Within the Hubbard-I limit (on PBEsol, with multiplets scaled to measurement), Pm2SeO6 (P21/c, No. 14) is found to have a f ion's valence in the Hubbard-I limit of 3 and an energy to bring an electron from the filled bands into the f shell, in the Hubbard-I limit of 5.2 eV.
DyMg4O(BO3)3 (Cm, No. 8) was studied in the Hubbard-I limit (on PBEsol, with multiplets scaled to measurement), where its f ion's valence in the Hubbard-I limit equals 3 and its energy to bring an electron from the filled bands into the f shell, in the Hubbard-I limit equals 5.6 eV.